According to DFT-HSE06, ScAu₅(010) in C2/m (6.1 Å film) has a theoretical E_gap of 0.00 eV.
According to PBEsol+DMFT, VMn₂ in I4/mmm has a largest lasting magnetic moment of any d shell in the paramagnetic regime of 0.459 μB, a largest instantaneous d-electron local moment of 2.012 μB and an effective mass enhancement of 1.489.
At the DFT-HSE06 level, YNi4Sn in Cmmm shows a DOS within ~0.2 eV of E_F of 0.507 states/eV per atom, a G_VRH of 61.76 GPa, a Young's modulus (Voigt–Reuss–Hill average) of 161.5 GPa, a Voigt-Reuss-Hill Poisson ratio ν_VRH of 0.308, a v_L (polycrystal) of 5.223 km s⁻¹ and a polycrystalline shear wave velocity of 2.754 km s⁻¹.
At the mBJ level, ZnScInSSe₃ in P1 shows a theoretical smallest direct gap of 2.774 eV.
At the DFT-r2SCAN level, Sr₂Pd₅Ge₄ in Cmce shows a shortest Pd–Ge bond length of 2.48 angstrom and a shortest Sr–Pd bond length of 3.17 angstrom.
At the r2SCAN+SOC level, Mn₃B₄ in Immm shows a magnetic anisotropy energy density of 0.27 MJ/m³, a magnetocrystalline anisotropy (MCA) of 0.032 meV per magnetic atom, a μ₀H_a of 0.47 T, a magnetic hardness parameter √(K/(μ₀M_s²)) of 0.40, an upper limit of the energy product of 361 kJ/m³ and a magnetization due to electron spin of 1.44 T.
At the DFT-r2SCAN level, ZrVSi on GaP(001) shows an interface energy E_int of -0.17 J m-2.
At the DFT-r2SCAN level, CeAuAl3 in I4mm shows a number of electrons in occupied 5d states per Ce atom of 2.3, an occupied Ce 5d band center relative to the Fermi level of -2.25 eV, a number of electrons in occupied 4f states per Ce atom of 1.1, an occupied Ce 4f band center relative to the Fermi level of -0.42 eV, a number of electrons in occupied 5d states per Au atom of 9.5 and an occupied Au 5d band center relative to the Fermi level of -5.82 eV.
At the DFT-r2SCAN level, Rb2LiNiF6 in Fm-3m (spins ferromagnetic) shows a DOS within ~0.4 eV of E_F of 0.263 states/eV per atom, a spin polarization near the Fermi level of 98.66 % and a highest spin magnetic moment among all atomic sites of 0.977 μB.
According to DFT-r2SCAN, Y₂MoCrC₃ in Cm has a shear modulus of 75.5 GPa, a Young's modulus of 194 GPa, a Poisson's coefficient ν of 0.29, a ρ of 6.02 g/cc, a bulk modulus of elasticity of 149 GPa and an elastic anisotropy index Aᵁ of 0.43.
According to optB88-vdW, TiRu3 in Pm-3m has a lowest q = 0 optical phonon frequency ν_opt (minus sign if imaginary) of 129.2 cm-1.
At the r2SCANh level, dolomite CaMg(CO₃)₂ in R-3 shows a modulus of elasticity in shear (isotropic) of 48.6 GPa, an effective isotropic Young modulus Y of 126 GPa, an effective isotropic Poisson ratio of 0.292, a c11 of 216 GPa, a c12 of 72.8 GPa and a c13 of 63.2 GPa. Experimentally, it has a shear modulus of 45 GPa (dolomite), a Young's modulus of 116.6 GPa (dolomite), a Poisson's ratio of 0.295 (dolomite), a C11 of 205 GPa (dolomite), a C12 of 71 GPa (dolomite, 298 K) and a C13 of 57.4 GPa (ultrasonic).
According to DFT-r2SCAN, HfZrP in Pnma has a shear modulus of 76 GPa and a Young's modulus of 192 GPa.
According to DFT-r2SCAN, CdMg₄S₄Se in I-4m2 (-4.5% biaxial strain in the (110) plane, other dimensions held) has an ε_s of 6.3.
At the DFT-r2SCAN level, TmPtSi(101) in Pnma (Tm₂PtSi-terminated, with Pt beneath) shows an isotropic part of the surface stress tensor (positive for tension) of 0.7 N/m.
According to DFT-r2SCAN, Na3TcO4 in P2/c has a distance to the convex hull of 0.0 meV per atom, a cohesive energy E_c of 4.39 eV per atom and a ρ of 4.13 g/cc.